Calculated properties

Crystal	Space group	System	measured	Functional	Remark	Result
cesium copper cobalt sulfide CsCuCoS2	I-4m2	+3% uniaxial strain along [001]	-	optB86b-vdW	-	calculated band gap 0.00 eV
strontium calcium germanide SrCaGe	P31m	substitutional La on the Sr site, 1 in 9	-	SevenNet-l3i5 (machine-learned potential)	-	substitution energy -0.23 eV
Bi2SSeTe	Cm	-	-	vdW-DF	-	volume 33.4 Å³/atom
Ba-Pd-Cu compound Ba6PdCu	P-31c	(10-10) surface plane, top layer half a layer of Ba4Pd2, then Ba4Cu	-	r²SCAN	-	surface energy 0.43 J/m2
Co3Al2Si3O12	Ia-3d	-	-	HSE06	-	electronic permittivity 3.39; refractive index 1.84; birefringence 0.000; reflectance below the gap 0.088; electronic polarisability 19.9 Å³ per formula unit
C13H12BrCl2NO5	P-1	-	-	HSE06	-	calculated band gap 3.79 eV
ordered Hf0.5Zr0.5Mo2	F-43m	-	-	r²SCAN	-	calculated band gap 0.00 eV
potassium lithium platinum oxide K2LiPt2O6	C2/m	-	-	r²SCAN	-	volume 13.6 Å³/atom
barium platinum indium silicide Ba2Pt6InSi	C2/m	-	-	r²SCAN	-	elastic constant (C46) -9.9 GPa
Br4Fe3O4Sb2	Cmce	-	-	r2SCAN+U+rVV10	-	field gradient Vzz (Sb) -39.8 ×10²¹ V/m²; field gradient's asymmetry (Sb) 0.53; quadrupole coupling size (Sb) 522 MHz; highest NQR line (Sb) 149 MHz
Ag3Sb	Pmmn	+2.25% biaxial strain in the (010) plane	-	r²SCAN	without LO-TO splitting	highest zone-center phonon 142 cm-1
AsAuCeO	P4/nmm	-	-	r²SCAN	-	sizes of spin moments (with spin-orbit coupling, Ce) 0.31 μB
strontium magnesium platinum silicide SrMg2Pt4Si4	I-42m	at 5 GPa	-	r²SCAN	-	lattice constant a 6.882 Å; lattice constant c 8.262 Å; density 8.732 g/cm³; mean distance to the nearest neighbour 2.431 Å; mean distance from the Pt site to its 4 nearest neighbours 2.404 Å
BaBrPYb	R3m	-	-	r2SCAN+rVV10	-	band centre from the Fermi level (filled shells, P 3p) -2.22 eV; electrons per atom (filled shells, Br 4p) 5.5; band centre from the Fermi level (filled shells, Br 4p) -5.88 eV
vanadium molybdenum boride V3MoB4	Pmm2	-	-	r²SCAN	-	plasma frequency 4.66 eV; rms Fermi velocity 4.48 ×10⁵ m/s; resistivity times mean free path 10.8 ×10⁻¹⁶ Ω m²; lowest plasma frequency 3.85 eV; highest plasma frequency 5.56 eV; resistivity times mean free path along best axis 8.01 ×10⁻¹⁶ Ω m²
Ca-Au-In compound Ca4Au3In	Pmm2	-	-	r²SCAN	-	mean Bader charge (Ca) 1.38 e; mean Bader charge (Au) -1.49 e; mean Bader charge (In) -1.06 e
amorphous Ga17Sb27Se6Te50	-	-	-	r2SCAN+rVV10	a learned potential made the glass	density 5.58 g/cm³
LuSnO	P4/nmm	-	-	HSE12s	-	calculated band gap 0.00 eV
scandium copper antimonide Sc2CuSb4	P-4m2	-	-	r²SCAN	-	plasma frequency 5.15 eV; rms Fermi velocity 8.13 ×10⁵ m/s; resistivity times mean free path 16.2 ×10⁻¹⁶ Ω m²; lowest plasma frequency 2.60 eV; highest plasma frequency 6.03 eV; resistivity times mean free path along best axis 12.2 ×10⁻¹⁶ Ω m²
monoclinic CuO	C2/c	-	highest zone-centre phonon = 633.5 cm⁻¹ (monoclinic tenorite, powder, in situ Raman)	BEEF-vdW	without LO-TO splitting	highest zone-center phonon 500 cm-1
gallium oxide Ga2O3	R-3	-	-	r2SCAN shifted to the HSE06 gap	-	onset of direct absorption at 1 per μm 4.87 eV; calculated onset above band gap 0.25 eV; onset of direct absorption at 10 per μm 5.66 eV; direct absorption at 589 nm 0.00 per μm; efficiency of an ideal solar cell 0.5 μm thick by direct absorption 0.0 %
La-Co-Ag compound La4Co2Ag5	P2/m	-	-	r²SCAN	-	magnetic moment 0.10 μB/atom
VPd2	Immm	-	-	mBEEF	-	density of states within about 0.2 eV of the Fermi level 0.798 states/eV per atom; mean Fermi velocity 4.095 10⁵ m/s
wurtzite OZn	-	+4.5% shear strain between [0001] and [11-20]	unstrained OZn (P63mc): thermal conductivity = 60 W/(m K) (300 K), thermal conductivity = 54 W/(m K) (single crystal, along c, 300 K); unstrained OZn (wurtzite, P63mc): thermal conductivity = 60 W/(m K) (in the basal plane)	PBEsol	-	lowest optical phonon at the zone centre (negative if imaginary) 91.51 cm⁻¹; mean lattice thermal conductivity at 300 K 45.59 W/(m K); lattice thermal conductivity across the c axis at 300 K 43.73 W/(m K); lattice thermal conductivity along the c axis at 300 K 49.30 W/(m K); mean lattice thermal conductivity at 300 K with a single isotope of each element 50.59 W/(m K)